Computed values

Calculations on SrCaCdO2Cl2 (space group Cm) with r2SCAN shifted to the HSE06 gap yield a refractive index at 589 nm (at 43° from c) of 1.82, a refractive index at 589 nm (along b) of 1.83 and a refractive index at 589 nm (at 12° from a) of 1.85.
With r2SCAN shifted to the HSE06 gap, we obtain for BiMgF5 (space group Immm) a refractive index at 589 nm (along a) of 1.60, a refractive index at 589 nm (along b) of 1.57 and a refractive index at 589 nm (along c) of 1.60.
With r2SCAN shifted to the HSE06 gap, we obtain for LaHgO2Br (space group P21/m) a refractive index at 589 nm (along b) of 2.11, a refractive index at 589 nm (nearly perpendicular to the ab plane) of 2.13 and a refractive index at 589 nm (at 5° from a) of 2.22.
With r2SCAN shifted to the HSE06 gap with spin–orbit coupling, we obtain for Bi2MgSnO6 (space group R3) a refractive index at 589 nm (across c) of 2.40 and a refractive index at 589 nm (along c) of 2.32.
With r2SCAN+rVV10 shifted to the HSE06 gap, we obtain for Li4PrEr3Te8 (space group R-3m) a refractive index at 589 nm (across c) of 3.28 and a refractive index at 589 nm (along c) of 3.00.
With r2SCAN+rVV10 shifted to the HSE06 gap, we obtain for Na2LiTlBr4 (space group Cmcm) a refractive index at 589 nm (along a) of 1.90, a refractive index at 589 nm (along b) of 1.90 and a refractive index at 589 nm (along c) of 1.88.
Calculations on KMnCl3 (space group Pnma) with r2SCAN+U shifted to the HSE06 gap yield a refractive index at 589 nm (along a) of 1.75, a refractive index at 589 nm (along b) of 1.76 and a refractive index at 589 nm (along c) of 1.75.
Calculations on GaVO4 (space group Cmcm) with r2SCAN shifted to the HSE06 gap yield a refractive index at 589 nm (along a) of 2.08, a refractive index at 589 nm (along b) of 2.14 and a refractive index at 589 nm (along c) of 2.16.
Calculations on CaCuScTe3 (space group Cmcm) with r2SCAN+rVV10 shifted to the HSE06 gap yield a refractive index at 589 nm (along a) of 3.81, a refractive index at 589 nm (along b) of 3.80 and a refractive index at 589 nm (along c) of 4.42.
With r2SCAN shifted to the HSE06 gap with spin–orbit coupling, we obtain for Fr4PoSe (space group P4/mmm) a refractive index at 589 nm (across c) of 2.31 and a refractive index at 589 nm (along c) of 2.37.
Calculations on Li2ScInCl6 (space group R-3) with r2SCAN+rVV10 shifted to the HSE06 gap yield a refractive index at 589 nm (across c) of 1.84 and a refractive index at 589 nm (along c) of 1.89.
Calculations on Rb2PtC2 (space group P-3m1) with r2SCAN shifted to the HSE06 gap with spin–orbit coupling yield a refractive index at 589 nm (across c) of 2.07 and a refractive index at 589 nm (along c) of 4.90.
Calculations on TlCuPaTe3 (space group Cmcm) with r2SCAN+rVV10 shifted to the HSE06 gap yield a refractive index at 589 nm (along a) of 3.39, a refractive index at 589 nm (along b) of 3.13 and a refractive index at 589 nm (along c) of 3.37.
With r2SCAN shifted to the HSE06 gap, we obtain for Ba3Sr(C2O4)4 (space group P1) a refractive index at 589 nm (nearly perpendicular to the ac plane) of 1.49, a refractive index at 589 nm (at 31° from a) of 1.66 and a refractive index at 589 nm (at 31° from c) of 1.76.
With r2SCAN shifted to the HSE06 gap, we obtain for LiAl(CN2)2 (space group Pbcn) a refractive index at 589 nm (along a) of 2.45, a refractive index at 589 nm (along b) of 1.69 and a refractive index at 589 nm (along c) of 1.68.
With r2SCAN shifted to the HSE06 gap, we obtain for BaMg5As4 (space group P-3m1) a refractive index at 589 nm (across c) of 3.45 and a refractive index at 589 nm (along c) of 3.83.
With r2SCAN+U shifted to the HSE06 gap, we obtain for Mn3Cr3O8 (space group C2/m) a refractive index at 589 nm (nearly perpendicular to the bc plane) of 2.13, a refractive index at 589 nm (at 5° from c) of 2.26 and a refractive index at 589 nm (along b) of 2.27.
With r2SCAN shifted to the HSE06 gap with spin–orbit coupling, we obtain for KAcTe2 (space group R-3m) a refractive index at 589 nm (across c) of 2.62 and a refractive index at 589 nm (along c) of 2.43.
Calculations on Na2BaCeCl8 (space group P2/m) with r2SCAN+rVV10 shifted to the HSE06 gap yield a refractive index at 589 nm (perpendicular to the bc plane) of 2.16, a refractive index at 589 nm (along b) of 2.28 and a refractive index at 589 nm (along c) of 2.34.
With r2SCAN shifted to the HSE06 gap, we obtain for Sc2W3O12 (space group P2/c) a refractive index at 589 nm (along b) of 2.17, a refractive index at 589 nm (at 46° from c) of 2.24 and a refractive index at 589 nm (at 28° from a) of 2.29.
With r2SCAN+rVV10 shifted to the HSE06 gap, we obtain for Al2AmBr8 (space group P2/c) a refractive index at 589 nm (at 5° from a) of 1.84, a refractive index at 589 nm (nearly perpendicular to the ab plane) of 1.87 and a refractive index at 589 nm (along b) of 1.88.
Calculations on RaGdFe2O5 (space group P4/mmm) with r2SCAN+U shifted to the HSE06 gap yield a refractive index at 589 nm (across c) of 2.36 and a refractive index at 589 nm (along c) of 0.50.
Calculations on Fe2HBr6 (space group P-1) with r2SCAN+U+rVV10 shifted to the HSE06 gap yield a refractive index at 589 nm (nearly perpendicular to the bc plane) of 2.11, a refractive index at 589 nm (at 29° from b) of 2.16 and a refractive index at 589 nm (at 24° from c) of 2.38.
Calculations on SOCl2 (space group P21/c) with r2SCAN+rVV10 shifted to the HSE06 gap yield a refractive index at 589 nm (at 23° from c) of 1.70, a refractive index at 589 nm (along b) of 1.98 and a refractive index at 589 nm (at 13° from a) of 2.00.
Calculations on MgMoO4 (space group C2/c) with r2SCAN+rVV10 shifted to the HSE06 gap yield a refractive index at 589 nm (along b) of 2.05, a refractive index at 589 nm (at 51° from c) of 2.14 and a refractive index at 589 nm (at 11° from a) of 2.30. As measured, MgMoO4 (C2/m) has a refractive index of 1.84 (powder, at 589 nm, greatest principal value, grain immersion in white light).
Calculations on Sr2CuReN4 (space group P21/m) with r2SCAN shifted to the HSE06 gap yield a refractive index at 589 nm (along a) of 2.77, a refractive index at 589 nm (perpendicular to the ab plane) of 2.90 and a refractive index at 589 nm (along b) of 2.95.
Calculations on Ga2AtBr (space group C2/m) with r2SCAN shifted to the HSE06 gap with spin–orbit coupling yield a refractive index at 589 nm (along b) of 2.50, a refractive index at 589 nm (at 6° from c) of 2.66 and a refractive index at 589 nm (nearly perpendicular to the bc plane) of 2.76.
Calculations on CeYO2I2 (space group P4mm) with r2SCAN+rVV10 shifted to the HSE06 gap yield a refractive index at 589 nm (across c) of 2.03 and a refractive index at 589 nm (along c) of 1.94.
With r2SCAN+rVV10 shifted to the HSE06 gap, we obtain for Ba2Sn3Sb6 (space group Pnma) a refractive index at 589 nm (along a) of 4.68, a refractive index at 589 nm (along b) of 4.78 and a refractive index at 589 nm (along c) of 4.99.
With r2SCAN+rVV10 shifted to the HSE06 gap, we obtain for SnSiSe3 (space group P21/c) a refractive index at 589 nm (at 36° from a) of 2.97, a refractive index at 589 nm (at 20° from c) of 3.20 and a refractive index at 589 nm (along b) of 3.42.
Calculations on CaAgP (space group P4/nmm) with r2SCAN shifted to the HSE06 gap yield a refractive index at 589 nm (across c) of 3.46 and a refractive index at 589 nm (along c) of 4.14.
Calculations on MgCo5(P2O7)4 (space group P-1) with r2SCAN+U shifted to the HSE06 gap yield a refractive index at 589 nm (at 38° from c) of 1.44, a refractive index at 589 nm (at 23° from b) of 1.92 and a refractive index at 589 nm (at 24° from a) of 2.01.